First-principles data

Within r2SCAN, a dilute solid solution of tin in BaNi<sub>9</sub>As<sub>5</sub> [P6<sub>3</sub>/mmc] (remark: it replaces As) is found to have an enthalpy of solution at saturation of 0.08 eV and a ΔV of 9.1 Å³ per solute atom.

Within r2SCAN, CaMnRuAs<sub>2</sub> [I-4m2] is found to have a formation enthalpy of -0.70 eV/atom.

Within HSE06, the PdIn<sub>2</sub> (010) surface [Fddd] (4.9 Å thick film) (remark: doubtful: it includes the strain energy of another functional's geometry) is found to have a γ<sub>surf</sub> of 0.84 J m⁻².

Within r2SCAN, the P 2p core level of CdSiP2 [I-42d] (reference: CoP, in space group 62) is found to have a binding energy below the valence band edge of 127.84 eV, a ΔBE of -1.66 eV, an initial-state contribution to the binding energy shift of -2.17 eV and a screening contribution to the core-level shift of 0.51 eV.

Ca<sub>2</sub>Ir<sub>2</sub>B [Immm] was studied in r2SCAN, where its mean net atomic charge of Ca from Bader analysis equals 1.31 e, its mean net atomic charge of Ir from Bader analysis equals -1.32 e and its mean net atomic charge of B from Bader analysis equals 0.01 e.

Within r2SCAN, V<sub>6</sub>SnSb [Amm2] is found to have a mean-field ordering temperature of 605 K and a Weiss temperature of -898 K.

Within r2SCAN, the Gd<sub>2</sub>SiO<sub>5</sub> (20-1) surface [C2/c] (outermost layer O, subsurface O) is found to have an E − E<sub>VBM</sub> of occupied surface states of 0.20 eV, a depth of empty surface states below the conduction band minimum of 0.52 eV and an azimuthally averaged tensile surface stress of 1.4 N/m.

SrPd<sub>2</sub>Al<sub>2</sub> [P4/nmm] was studied in r2SCAN, where its bulk modulus B equals 86 GPa.

Within r²SCAN+rVV10, Ba7In2SbN2 [Cmmm] is found to have a μ<sub>0M</sub> of 0.027 T and a degree of spin polarisation at the Fermi energy of -74 %.

MoP [Pnma] was studied in r2SCAN, where its V<sub>zz</sub> at the Mo nucleus equals 5.50 ×10²¹ V/m², its asymmetry parameter η of the Mo EFG tensor equals 0.57, its absolute value of the nuclear quadrupole coupling constant of molybdenum equals 2.92 MHz, its maximum molybdenum nuclear quadrupole resonance (NQR) frequency equals 0.831 MHz, its V<sub>zz</sub> at the P nucleus equals -3.39 ×10²¹ V/m² and its asymmetry parameter η of the P EFG tensor equals 0.48.

Within r2SCAN, Ti<sub>5</sub>B<sub>2</sub>Te [I4/mcm] is found to have a μ<sub>0M</sub> of 0.062 T and a degree of spin polarisation at the Fermi energy of -30 %.

Within r²SCAN with the coupling to phonons, CuGa2Al2 [I4/mmm] (spin-orbit: if heavy) is found to have a Sommerfeld coefficient γ (r2SCAN, SOC-corrected where applicable) of 5.67 mJ/(mol K²).

Within r2SCAN, Rh<sub>6</sub>Ir<sub>2</sub>Zn [C2/m] is found to have a calculated E<sub>gap</sub> of 0.00 eV.

Si<sub>2</sub>H<sub>4</sub>O<sub>2</sub>SSe [Pc] (at 1 GPa) was studied in HSE06+D3, where its calculated E<sub>g</sub>^dir equals 4.552 eV and its hole effective mass (harmonic mean over directions) equals 2.514 mₑ.

TaCl4 [C2/m] was studied in HSE06+D3, where its cell volume per atom equals 23.8 Å³/atom. When it is measured, the volume is 24.57 Å³/atom (diffraction).

CsRbCN<sub>2</sub> [Cm] was studied in r2SCAN, where its calculated smallest valence-to-conduction band separation at the same k-point equals 3.37 eV.

Within PBEsol, iron-site osmium (Os<sub>Fe</sub>) in Hf<sub>4</sub>FePt [P4/mcc] (1 out of 4) is found to have a N(E) within ~0.4 eV of E<sub>F</sub> of 1.085 states/eV per atom.

Within r2SCAN, La<sub>2</sub>Au<sub>3</sub>Si [Pmm2] is found to have a single-crystal elastic constant C44 of 34.7 GPa, a single-crystal elastic constant C55 of 10.8 GPa and a single-crystal elastic constant C66 of 25.4 GPa.

Within r2SCAN, the MnNi<sub>3</sub>Al<sub>2</sub> (10-10) surface [P-3m1] (outermost layer NiAl, subsurface MnNi) is found to have a work function of 4.54 eV.

a-Sn<sub>23</sub>Ga<sub>10.3</sub>In<sub>2.1</sub>O<sub>64.6</sub> was studied in r²SCAN+rVV10 (remark: a learned potential made the glass), where its dielectric constant (electronic part) equals 4.21 and its static dielectric constant ε<sub>0</sub> equals 14.8.

Within r²SCAN+rVV10 and r²SCAN, CuInSiSe<sub>4</sub> [I-4] is found to have a Froehlich coupling parameter of the electron polaron of 0.378, a polaron binding energy E<sub>pol</sub> (electron) of 9.4 meV, a polaronic electron mass of 0.21 mₑ, a hole Fröhlich coupling constant of 0.705, a hole-polaron binding energy E<sub>b</sub> of 18 meV and a m* (hole polaron) of 0.92 mₑ.

Within r²SCAN+rVV10, Rb<sub>2</sub>Pt<sub>3</sub>S<sub>4</sub> [Fmmm] (for T = 300 K) is found to have a phonon frequency below which 50% of the heat is carried of 49 cm^-1 and a phonon frequency below which 90% of the heat is carried of 155 cm^-1.

Within r2SCAN, ThCN [C2/m] is found to have a hole Fröhlich coupling constant of 1.73, a hole-polaron binding energy E<sub>b</sub> of 109 meV, a m* (hole polaron) of 1.6 mₑ and an average longitudinal optical (LO) phonon energy of 63 meV.

Hg<sub>2</sub>CrF<sub>8</sub> [C2/m] was studied in HSE06, where its calculated smallest valence-to-conduction band separation at the same k-point equals 2.76 eV and its calculated E<sub>g</sub> (with SOC) equals 2.62 eV.

Gd2MgIrO6 [P21/c] was studied in r2SCAN, where its μ<sub>0M</sub> equals 1.29 T.

La3Sc2Zn3 [Immm] was studied in r2SCAN, where its single-crystal elastic constant C11 equals 65.5 GPa, its single-crystal elastic constant C12 equals 39.1 GPa, its single-crystal elastic constant C13 equals 37.5 GPa, its single-crystal elastic constant C22 equals 96.5 GPa, its single-crystal elastic constant C23 equals 21.3 GPa and its single-crystal elastic constant C33 equals 81.0 GPa.

Within r2SCAN, NiPtZn2 [Fm-3m] is found to have a magnetization M of 0.09 Bohr magnetons per atom.

RbCdScS<sub>3</sub> [P2<sub>1</sub>/m] was studied in r²SCAN+rVV10 shifted to the HSE06 gap, where its long-wavelength limit of the optical refractive index n<sub>∞</sub> equals 2.23, its high-frequency relative permittivity equals 4.96, its 589 nm refractive index equals 2.35, its long-wavelength refractive-index anisotropy equals 0.155, its 589 nm birefringence equals 0.212 and its V<sub>d</sub> equals 13.

Zr2P4O13S [C2] was studied in r²SCAN+rVV10, where its ρ equals 3.06 g/cm3, its ΔE vs. competing phases equals 126 meV atom⁻¹ and its cohesive energy equals 5.92 eV/atom.

Within PBEsol, ordered CsAgCdTe<sub>1.5</sub>Se<sub>0.5</sub> [C2] is found to have a S-wave velocity of the polycrystalline material of 1.274 km s⁻¹ and a Debye temperature derived from elastic moduli of 134.9 K.

Na<sub>2</sub>GeBr<sub>4</sub> [Cmmm] was studied in PBEsol, where its lowest optical phonon frequency at Γ (imaginary shown as negative) equals 20.66 cm^-1, its mean electronic dielectric constant ε<sub>∞</sub> equals 3.750 and its mean long-wavelength refractive index equals 1.937.

Within r2SCAN, S substituting for B in Ti4BN2 [Cmcm] (1 in 6) is found to have a unit cell dimension a of 3.064 Å, a lattice constant b of 9.899 Å, a cell parameter along the c axis of 10.23 Å, a mean dopant–neighbour distance over the 6 closest atoms of 2.404 Å and a ΔV<sub>atom</sub>/V<sub>atom</sub> of 0.949 %.